{"compound": "Br3EuSbSr2", "space_group": "No. 123", "method": "HSE06 hybrid DFT", "calculated smallest valence-to-conduction band separation at the same k-point [eV]": 1.82, "bandgap calculated with spin–orbit coupling (SOC) [eV]": 1.59}
{"compound": "C14H26Cl8Cu2N4O2", "space_group": "No. 2", "method": "HSE06 hybrid DFT", "calculated smallest valence-to-conduction band separation at the same k-point [eV]": 3.31}
{"compound": "F8GeMn", "space_group": "No. 12", "method": "r2SCAN+rVV10", "calculated smallest valence-to-conduction band separation at the same k-point [eV]": 1.98}
{"compound": "BaCoTeO6", "space_group": "P312", "method": "HSE06 hybrid DFT", "calculated smallest valence-to-conduction band separation at the same k-point [eV]": 3.19, "volumetric mass density [g/cm³]": 5.43, "energy relative to competing phases [meV atom⁻¹]": 48}
{"compound": "H7LaMg2", "space_group": "No. 92", "method": "HSE06 hybrid DFT", "calculated smallest valence-to-conduction band separation at the same k-point [eV]": 3.75}
{"compound": "Fr3KTe2", "space_group": "No. 115", "method": "r2SCAN+rVV10", "calculated smallest valence-to-conduction band separation at the same k-point [eV]": 1.74, "bandgap calculated with spin–orbit coupling (SOC) [eV]": 1.57, "calculated min. direct gap (incl. SOC) [eV]": 1.64}
{"compound": "ordered Ga0.5Al0.5I2", "space_group": "No. 33", "method": "HSE06 hybrid DFT", "calculated smallest valence-to-conduction band separation at the same k-point [eV]": 3.67}
{"compound": "CuNpS5Sr2", "space_group": "No. 36", "method": "HSE06 hybrid DFT", "calculated smallest valence-to-conduction band separation at the same k-point [eV]": 0.79}
{"compound": "In2O6PbZn", "space_group": "No. 146", "method": "HSE06 hybrid DFT", "calculated smallest valence-to-conduction band separation at the same k-point [eV]": 1.88, "bandgap calculated with spin–orbit coupling (SOC) [eV]": 1.88, "calculated min. direct gap (incl. SOC) [eV]": 1.88}
{"compound": "CsO8RuV2", "space_group": "No. 12", "method": "HSE06 hybrid DFT", "calculated smallest valence-to-conduction band separation at the same k-point [eV]": 2.22}
{"compound": "GaAl2N3", "space_group": "Cm", "method": "r2SCANh", "calculated smallest valence-to-conduction band separation at the same k-point [eV]": 4.69, "bandgap calculated with spin–orbit coupling (SOC) [eV]": 4.68, "volumetric mass density [g/cm³]": 4.30, "energy relative to competing phases [meV atom⁻¹]": 6, "measured": "GaAl2N3 (alloy, P63mc): band gap 4.87 eV (film, optical transmittance and reflectance)"}
{"compound": "SrCa2PbTe4", "space_group": "P4/mmm", "method": "HSE06 hybrid DFT", "calculated smallest valence-to-conduction band separation at the same k-point [eV]": 1.71}
{"compound": "Na5O6W", "space_group": "No. 12", "method": "HSE06 hybrid DFT", "calculated smallest valence-to-conduction band separation at the same k-point [eV]": 0.36}
{"compound": "C5H11Cl3GaN", "space_group": "No. 2", "method": "HSE06 hybrid DFT", "calculated smallest valence-to-conduction band separation at the same k-point [eV]": 6.85, "bandgap calculated with spin–orbit coupling (SOC) [eV]": 6.67}
{"compound": "N7Pa3U", "space_group": "No. 63", "method": "HSE06 hybrid DFT", "calculated smallest valence-to-conduction band separation at the same k-point [eV]": 2.39, "bandgap calculated with spin–orbit coupling (SOC) [eV]": 2.32, "calculated min. direct gap (incl. SOC) [eV]": 2.33}
{"compound": "AsCl6HgLi", "space_group": "No. 5", "method": "r2SCAN+rVV10", "calculated smallest valence-to-conduction band separation at the same k-point [eV]": 2.72, "bandgap calculated with spin–orbit coupling (SOC) [eV]": 2.58}
{"compound": "KP2ScSe7", "space_group": "No. 5", "method": "HSE06 hybrid DFT", "calculated smallest valence-to-conduction band separation at the same k-point [eV]": 2.24, "bandgap calculated with spin–orbit coupling (SOC) [eV]": 2.21}
{"compound": "ordered W0.5Mo0.5S2", "space_group": "No. 187", "method": "HSE06 hybrid DFT", "calculated smallest valence-to-conduction band separation at the same k-point [eV]": 1.86, "bandgap calculated with spin–orbit coupling (SOC) [eV]": 1.41, "measured": "W0.5Mo0.5S2 (alloy, P63/mmc): smallest direct gap 1.86 eV (300 K, A exciton transition energy, exciton binding not added); W0.5Mo0.5S2 (alloy, P63/mmc): band gap 1.4 eV (photoluminescence at ambient conditions)"}
{"compound": "C10H9NO6", "space_group": "No. 2", "method": "HSE06 hybrid DFT", "calculated smallest valence-to-conduction band separation at the same k-point [eV]": 4.22, "bandgap calculated with spin–orbit coupling (SOC) [eV]": 4.22}
{"compound": "GdCu2ScO2Se2", "space_group": "P4mm", "method": "HSE06 hybrid DFT", "calculated smallest valence-to-conduction band separation at the same k-point [eV]": 2.11}
{"compound": "BaSe3V", "space_group": "No. 36", "method": "HSE06 hybrid DFT", "calculated smallest valence-to-conduction band separation at the same k-point [eV]": 0.25}
{"compound": "BeCsSe3U", "space_group": "No. 63", "method": "HSE06 hybrid DFT", "calculated smallest valence-to-conduction band separation at the same k-point [eV]": 1.09}
{"compound": "AlN3W", "space_group": "No. 148", "method": "HSE06 hybrid DFT", "calculated smallest valence-to-conduction band separation at the same k-point [eV]": 2.73}
{"compound": "C3H4N4", "space_group": "No. 2", "method": "HSE06 hybrid DFT", "calculated smallest valence-to-conduction band separation at the same k-point [eV]": 3.60, "bandgap calculated with spin–orbit coupling (SOC) [eV]": 3.53}